[CAM-B3LYP] CaZn2N2 [P-3m1], on the r2SCAN structure: calculated band gap = 4.79 eV; vs expt.: band gap = 1.92 eV (trigonal, isostructural to CaMg2N2, ceramic, 300 K, photoluminescence)